Simulation summary

compound	space group	case	experiment	method	remark	result
6H-lead diiodide	-	-	PbI2 (layered hexagonal, P-3m1): highest zone-centre phonon 94.1 cm⁻¹ (film, 300 K, Raman)	r2SCAN+rVV10	without LO-TO splitting	highest zone-center phonon 127 cm-1
ordered KO3Br0.5Cl0.5	R3m	-	-	PBEsol	-	elastic constant C33 18.49 GPa; elastic constant C44 13.35 GPa; highest zone-centre vibration of the computed cell 889.8 cm⁻¹; energy of mixing from KO3Br and KO3Cl in the R3m structure 7.712 meV/atom; Poisson's ratio (Hill average) 0.230; longitudinal speed of sound in a polycrystal 3.435 km/s
laitakarite (Bi4Se3)	R-3m	-	-	PBE	-	density 7.99 g/cm³; energy above competing phases 7 meV/atom; cohesive energy 2.84 eV/atom; states at Fermi level 0.086 per eV per atom
K2HgO2	I4/mmm	-	-	PBE	doubtful	electron effective mass 1.02 m_e
NbW2Si6	C2/m	-	-	r2SCAN	-	density of states within about 0.2 eV of the Fermi level 0.240 states/eV per atom
GaSe	P-6m2	sheet, 1 layer	bulk GaSe (2H epsilon layered hexagonal, P-6m2): smallest direct gap 2.02 eV (300 K, optical absorption)	LDA	-	calculated smallest direct gap 1.994 eV
La5DyAl2	P21/m	-	-	linear response in r2SCAN	-	electron-phonon coupling λ 0.93
NaPt	P63/mmc	-	-	r2SCAN	-	magnetic moment 0.0 μB/atom
CaMgCl4	P2/m	-	-	a hybrid's calculation of manganese's light (HSE06 ΔSCF on r2SCAN+U's structure, scaled to measurement)	-	energy of Mn²⁺'s emission 1.99 eV
brucite magnesium dihydroxide	P-3m1	-	-	HSE06	-	calculated band gap 6.5 eV
EuIF	R-3m	-	-	r2SCAN+rVV10	the magnetic order is undecided	largest atomic moment 6.72 μB; magnetisation 0.96 T; lead of parallel spins over the best other order 0.0 meV per magnetic atom
Co2TiGe	Fm-3m	double counting: fixed, kelvin: 600	-	PBEsol+DMFT at 600 K with a fixed double counting	-	magnetic ions' share of the states at the poorer edge of the gap by DMFT, taken as 0 if there is no gap or a wide band sets it 0.0 %
Sc2SeS2	Immm	-	-	r2SCAN	-	magnetic moment 0.0 μB/atom
MgHfPd2Sb2	I-42d	-	-	r2SCAN	-	formation energy -0.8 eV/atom
B1 hafnium monocarbide	-	biaxially strained by +0.5% in the (110) plane	-	PBE	-	density of states within about 0.2 eV of the Fermi level 0.142 states/eV per atom; Drude plasma energy (mean over directions) 3.523 eV; resistivity times mean free path, ρλ (mean over directions) 27.71 10⁻¹⁶ Ω m²; energy relative to the unstrained cell 1.025 meV/atom; mean in-plane stress, positive in tension 2.670 GPa
potassium hexafluorotitanate(IV)	P-3m1	-	-	HSE06	-	calculated least direct gap 7.14 eV